DFT results

crystal & space group & system & observed & functional & remark & calculated bandgap [eV] \\
\hline
Bi$_{2}$Na$_{8}$Te & Immm & - & - & HSE06 & - & 0.43 \\
Si3GeS8 & I-42m & - & - & r²SCAN+D3(BJ) & - & 1.62 \\
AlB3NAs3 & Pm & - & - & GFN1-xTB (tight binding) & - & 0.00 \\
IrSm$_{3}$O$_{7}$ & Pm & - & - & HSE06 & 4f levels left out & 1.54 \\
Mn$_{2}$O$_{3}$ (manganese(III) oxide) & Ia$\bar{3}$ & - & Mn2O3 (Ia-3): band gap 1.4 eV (film, optical absorptance) & PBEsol+DMFT & - & 0.59 \\
VPu$_{3}$Na$_{4}$S$_{8}$ & R$\bar{3}$m & - & - & HSE06 & - & 1.12 \\
Cu$_{2}$Te (copper(I) telluride) & Pmmn & - & Cu2Te (phase not stated): optical gap 1.08 eV & r²SCAN & - & 0.00 \\
Co$_{3}$RbO$_{6}$ & C2/m & (010) biaxial strain, ε = +2% & - & PBEsol+SOC & - & 0.00 \\